Simulation summary

Task: estimate the HSE06 hybrid DFT result for the (100) facet of cubic Cs3Sb (top layer half a plane of Cs, then CsSb, from the bulk band edges) (remark: The ionisation energy lies outside the usual range, so it may be wrong).
Answer: surface ionization energy 1.52 eV
In experiments on Cs3Sb (phase not stated), the surface ionisation energy is 2 eV (sum of gap and electron affinity).

Q: What does r2SCAN meta-GGA give for trigonal Sr-Pd-Au compound Sr6Pd2Au (space group P-31m, #162)?
A: The states at the Fermi level per eV per atom of its element (Sr 4d) is 0.52, the states at the Fermi level per eV per atom of its element (Pd 4d) is 0.042 and the states at the Fermi level per eV per atom of its element (Au 5d) is 0.015.

Task: estimate the r2SCAN meta-GGA result for monoclinic Ba-Ag-Au compound Ba4Ag5Au2 (space group P2/m, #10).
Answer: states at Fermi level with spin-orbit coupling 0.25 per eV per atom

Task: estimate the r2SCAN meta-GGA result for tetragonal calcium platinum tin silicide (CaPt2SnSi) (space group P4/nmm, #129).
Answer: states at Fermi level with spin-orbit coupling 0.40 per eV per atom

Q: What does r2SCAN meta-GGA give for Sc2ZrB6 (space group P6/mmm)?
A: The states at the Fermi level per eV per atom of its element (Sc 3d) is 0.52, the states at the Fermi level per eV per atom of its element (Zr 4d) is 0.53 and the states at the Fermi level per eV per atom of its element (B 2p) is 0.097.

Task: estimate the HSEsol result for Sb incorporated on the Mo sublattice (Sb_Mo) (3-fold site) in monoclinic MoReS3Te (space group Pm, #6) (1-in-4 replacement).
Answer: density of states within about 0.4 eV of the Fermi level 0.211 states/eV per atom

Task: estimate the r2SCAN meta-GGA result for tetragonal lanthanum nickel germanide (LaNi2Ge2) (space group P4/nmm, #129).
Answer: permittivity at 633 nm (ε1) 0.62 and permittivity at 633 nm (ε2) 13

Task: estimate the r2SCAN+rVV10 result for monoclinic barium indium arsenide (Ba2In2As3) (space group C2/m, #12).
Answer: resistivity times mean free path along worst axis 641 ×10⁻¹⁶ Ω m²

Task: estimate the r2SCAN meta-GGA result for the (0001) facet of rhombohedral osmium hydride (Os3H) (space group R-3c, #167).
Answer: work function 5.11 eV

Q: What does r2SCAN meta-GGA give for the (01-18) facet of rhombohedral ZnAlPSe (space group R3m, #160) (top layer ZnAlPSe, then ZnAlPSe)?
A: The mean surface energy is 0.73 J/m², the empty surface states below conduction bottom is 0.37 eV and the mean tensile surface stress averaged over directions is 0.4 N/m.

Task: estimate the r2SCAN+rVV10 result for ThFe2Si2 (space group I4/mmm).
Answer: largest atomic moment 1.70 μB, magnetisation 0.00 T, size of the spin polarisation at Fermi level 0.00 % and lead of parallel spins over the best other order -45 meV per magnetic atom

Task: estimate the HSE06+D3 result for monoclinic C16H28CuN2O2 (space group C2/c, #15) (biaxial ε∥ = -2.25%, (100) plane).
Answer: volume 8.5 Å³ per atom
In the lab, unstrained C16H28CuN2O2 (C2/c) shows a volume of 9.14 Å³/atom (173 K, diffraction).

Q: What does r2SCAN meta-GGA give for the (100) facet of tetragonal La-Pt-Ga compound LaPt3Ga4 (space group P4/mmm, #123) (top layer LaPtGa2, then Pt2Ga2)?
A: The work function is 3.78 eV.

Q: What does r2SCAN+rVV10 give for orthorhombic potassium gallium iodide (K2GaI3) (space group Immm, #71)?
A: The field gradient Vzz (K) is 0.22 ×10²¹ V/m², the field gradient's asymmetry (K) is 0.84, the quadrupole coupling size (K) is 0.325 MHz, the highest NQR line (K) is 0.180 MHz, the field gradient Vzz (Ga) is 0.48 ×10²¹ V/m² and the field gradient's asymmetry (Ga) is 0.79.

Task: estimate the r2SCAN+rVV10 shifted to the HSE06 gap result for monoclinic strontium mercury bromide (SrHg2Br6) (space group C2/m, #12).
Answer: refractive index at 589 nm (nearly perpendicular to the ab plane) 2.05, refractive index at 589 nm (along b) 2.17 and refractive index at 589 nm (at 5° from a) 2.33

Task: estimate the r2SCAN meta-GGA result for rhombohedral potassium manganese chromium oxide (K3MnCrO8) (space group R3m, #160).
Answer: gap slope with pressure -19.7 meV/GPa, computed gap slope with log volume 0.61 eV, computed least direct gap slope with log volume 0.56 eV and hydrostatic bulk modulus 30.8 GPa

Task: estimate the r2SCAN+D3(BJ) result for tetragonal CS2 (space group P42/mnm, #136) (remark: doubtful).
Answer: mean electron effective mass 1.51 electron masses

Q: What does DFT-LDA give for trigonal Mg-Pd-In compound Mg3Pd4In2 (space group P-3m1, #164)?
A: The formation energy is -0.64 eV per atom.

Q: What does DFT (PBEsol) give for half-Heusler MgPtSb (space group F-43m, #216) (biaxial ε∥ = +0.5%, (110) plane)?
A: The lowest optical phonon at the zone centre (negative if imaginary) is 134.3 cm⁻¹.

Q: What does r2SCAN meta-GGA give for the (11-20) surface of Sr6BiAl(BO3)6 (space group R-3)?
A: The surface energy is 0.99 J/m².

Q: What does r2SCAN meta-GGA give for rhombohedral lithium copper hydride (Li4CuH5) (space group R-3m, #166)?
A: The energy above hull is 62 meV/atom, the cohesive energy is 2.50 eV/atom and the density is 2.07 g/cm³.

Q: What does SevenNet-l3i5 (machine-learned potential) give for hexagonal Ti-In compound Ti5In (space group P-62m, #189) (biaxial ε∥ = +1%, (0001) plane)?
A: The energy relative to the unstrained cell is 1.220 meV/atom and the mean in-plane stress, positive in tension is 1.106 GPa.

Q: What does r2SCAN meta-GGA give for orthorhombic GeNbO (space group Amm2, #38) (remark: the magnetic order is undecided)?
A: The net magnetic moment is 0.01 μB per atom.

Q: What does HSE06 hybrid DFT give for a Br vacancy (V_Br) in monoclinic BiCdS2Br (space group C2/m, #12) (remark: further charges may be stable)?
A: The transition level above valence band (+1/-1) is 2.25 eV and the transition level below conduction band (+1/-1) is 0.33 eV.

Q: What does r2SCAN+rVV10 with HSE06 band edges give for a Ni(001)/Sr-terminated SrHfO3(010) stack?
A: The electron barrier is 2.54 eV.

Q: What does HSE06 hybrid DFT give for tetragonal Ta-Co-Ni-Al compound TaCoNi2Al4 (space group P4/mmm, #123) (remark: doubtful: it includes the strain energy of another functional's geometry)?
A: The formation energy is -0.49 eV per atom.

Q: What does r2SCAN meta-GGA give for tetragonal Ta-Rh-Ir compound Ta5Rh4Ir (space group P4/mmm, #123)?
A: The states at the Fermi level per eV per atom of its element (Ta 5d) is 0.86, the states at the Fermi level per eV per atom of its element (Rh 4d) is 0.37 and the states at the Fermi level per eV per atom of its element (Ir 5d) is 0.33.

Task: estimate the HSE06+BSE result for trigonal scandium thallium tin bromide (ScTlSnBr6) (space group P312, #149) (+1.5% [1-100] uniaxial strain).
Answer: binding energy of the lowest direct exciton 0.898 eV, energy of the lowest bright exciton 2.717 eV and refractive index at 589 nm with excitons 2.456

Q: What does r2SCAN meta-GGA give for monoclinic potassium nickel phosphide (KNi2P2) (space group C2/m, #12)?
A: The nearest neighbours (Ni–P) is 2.20 Å and the nearest neighbours (K–P) is 3.27 Å.

Task: estimate the r2SCAN meta-GGA result for monoclinic Ca-Pd-Au compound Ca3Pd2Au4 (space group C2/m, #12).
Answer: reflectance (450 nm) 49 %, reflectance (550 nm) 50 %, reflectance (633 nm) 53 % and reflectance (650 nm) 54 %

Task: estimate the r2SCAN+rVV10 with HSE06 band edges result for S incorporated on the As sublattice (S_As) in orthorhombic barium strontium arsenide (Ba2SrAs4) (space group Fdd2, #43) (16b (0.09 0.33 1.0), allowed μi giving the lowest defect E_form).
Answer: formation energy with Fermi level at valence band top (charge +1) 0.72 eV and formation energy with Fermi level at valence band top (charge -1) 1.92 eV

Task: estimate the r2SCAN+rVV10 result for Fm-3m MgS(100) on Fm-3m ZrO2(110), fit 2.
Answer: work of separation 0.995 J/m², shortest distance across 1.97 Å and interface dipole 1.03 eV